- TaRu (P4/mmm, 2 atoms per cell, diffraction): volume of the conventional unit cell (lab-measured) 31.91 Å³, or 15.96 Å³ per atom
- Cs3TiF7 (K3SiF7 type, P4/mbm, Z = 2): volume of the conventional unit cell (lab-measured) 453.2 Å³, or 20.60 Å³ per atom
- La3Cu4P4O2 (I4/mmm, 26 atoms per cell): volume of the conventional unit cell (lab-measured) 435.3 Å³, or 16.74 Å³ per atom
- UMnSe3 (Cmcm, Z = 4, 153 K): volume of the conventional unit cell (lab-measured) 456.9 Å³, or 22.84 Å³ per atom
- Ca4Mn3(BO3)3(CO3)O3 (gaudefroyite, P63, 52 atoms per cell): volume of the conventional unit cell (lab-measured) 573.1 Å³, or 11.02 Å³ per atom
- Bi2O3 (P-4b2, Z = 4, diffraction): volume of the conventional unit cell (lab-measured) 337.5 Å³, or 16.88 Å³ per atom
- OsTe2 (pyrite type (C2), Pa-3, 12 atoms per cell): volume of the conventional unit cell (lab-measured) 261.9 Å³, or 21.82 Å³ per atom
- Er2Te4O11 (C2/c, 68 atoms per cell, diffraction): volume of the conventional unit cell (lab-measured) 967.7 Å³, or 14.23 Å³ per atom
- Ba2MnReO6 (Fm-3m, Z = 4): volume of the conventional unit cell (lab-measured) 547.5 Å³, or 13.69 Å³ per atom
- BaFe2S3 (orthorhombic ladder structure, Cmcm, Z = 4, 295 K, neutron powder diffraction): volume of the conventional unit cell (lab-measured) 521.6 Å³, or 21.73 Å³ per atom
- MnSbPd2 (Fm-3m, Z = 4, polycrystal, X-ray diffraction): volume of the conventional unit cell (lab-measured) 265.1 Å³, or 16.57 Å³ per atom
- V3Sb2 (R-3m, hexagonal axes, 30 atoms per cell, 295 K, powder XRD): volume of the conventional unit cell (lab-measured) 543.4 Å³, or 18.11 Å³ per atom
- H5C2N2O3 (P21/c, Z = 4, 80 K, diffraction): volume of the conventional unit cell (lab-measured) 425.5 Å³, or 8.86 Å³ per atom
- Zn4(BO2)6S (sodalite type, I-43m, 46 atoms per cell): volume of the conventional unit cell (lab-measured) 446 Å³, or 9.70 Å³ per atom
- MnNbSi (P-62m, 9 atoms per cell, diffraction): volume of the conventional unit cell (lab-measured) 126.7 Å³, or 14.07 Å³ per atom
- Nd3GaFeS7 (P63, 24 atoms per cell, 293 K, X-ray diffraction): volume of the conventional unit cell (lab-measured) 515.8 Å³, or 21.49 Å³ per atom